DFT results

1. C2S (Ca2SiO4) (space group Fddd): MACE-MPA-0 (machine-learned potential) (remark: without LO-TO splitting) highest Γ-point phonon frequency 882 cm^-1
2. Ca3Ge3Mo2O12 (space group Ia-3d): r2SCAN+U (remark: without LO-TO splitting) highest Γ-point phonon frequency 816 cm^-1
3. BaMgBiF (space group P4/nmm): DFT-r2SCAN (remark: without LO-TO splitting) highest Γ-point phonon frequency 272 cm^-1
4. CdGaAsO (space group R3m): DFT-r2SCAN (remark: without LO-TO splitting) highest Γ-point phonon frequency 529 cm^-1
5. SrPtZnAl2 (space group I4mm): HSEsol (remark: without LO-TO splitting) highest Γ-point phonon frequency 305 cm^-1
6. Ta2WO8 (space group Cm), using the V2WO8 cell parameters: DFT-PBEsol (remark: without LO-TO splitting) highest Γ-point phonon frequency 1127 cm^-1
7. Cs2SnAs2 (space group Ibam): r2SCAN+rVV10 (remark: without LO-TO splitting) highest Γ-point phonon frequency 232 cm^-1
8. Pd3Au (space group I4/mmm), under 4 GPa: EAM (force field) (remark: without LO-TO splitting) highest Γ-point phonon frequency 200 cm^-1
9. CdAl2 (space group Fm-3m): DFT-HSE06 (remark: without LO-TO splitting) highest Γ-point phonon frequency 209 cm^-1
10. HfTi2InB (space group P4/mmm): DFT-PBEsol (remark: without LO-TO splitting) highest Γ-point phonon frequency 682 cm^-1
11. TiZrSn2Bi2 (space group P4mm): PET-MAD-S 1.6 (machine-learned potential) (remark: without LO-TO splitting) highest Γ-point phonon frequency 211 cm^-1
12. HOF (space group P212121), under 2 GPa: HSE06+D3 (remark: without LO-TO splitting) highest Γ-point phonon frequency 3443 cm^-1
13. InGaSb2 (space group Pmm2): PET-OMAD-S (machine-learned potential) (remark: without LO-TO splitting) highest Γ-point phonon frequency 154 cm^-1
14. VOCl2Br (space group C2/m), on the lattice of TaOCl2Br: PET-OMAD-S+D3(BJ) (machine-learned potential) (remark: without LO-TO splitting) highest Γ-point phonon frequency 446 cm^-1
15. In2PSb (space group Pmn21): DFT-r2SCAN (remark: without LO-TO splitting) highest Γ-point phonon frequency 307 cm^-1
16. MgTiTeO6 (space group P-31c): DFT-r2SCAN (remark: without LO-TO splitting) highest Γ-point phonon frequency 729 cm^-1
17. Hf2ZnN (space group R-3m): DFT-r2SCAN (remark: without LO-TO splitting) highest Γ-point phonon frequency 528 cm^-1
18. diiron carbide (Fe2C) (space group Pnnm): DFT-r2SCAN (remark: without LO-TO splitting) highest Γ-point phonon frequency 674 cm^-1
19. KV5S8 (space group Cm): DFT-r2SCAN (remark: without LO-TO splitting) highest Γ-point phonon frequency 406 cm^-1
20. In3Ga2P3Sb2 (space group Imm2): SevenNet-0 (machine-learned potential) (remark: without LO-TO splitting) highest Γ-point phonon frequency 300 cm^-1
21. MoMnFeAl (space group P4mm), +2.4% equibiaxial strain in (100): DFT-r2SCAN (remark: without LO-TO splitting) highest Γ-point phonon frequency 358 cm^-1
22. Ba2SnO2Se2 (space group I4/mmm): DFT-r2SCAN (remark: without LO-TO splitting) highest Γ-point phonon frequency 335 cm^-1
23. yttrium chromate(V) (YCrO4) (space group I4122): r2SCAN+U (remark: without LO-TO splitting) highest Γ-point phonon frequency 895 cm^-1 [experimental value: YCrO4 (I41/amd): highest zone-centre phonon 863 cm⁻¹ (by Raman scattering, on a powder)]
24. Sn5GeSi4C2 (space group Cm), -1% equibiaxial strain in (001): PET-MAD-S 1.6 (machine-learned potential) (remark: without LO-TO splitting) highest Γ-point phonon frequency 799 cm^-1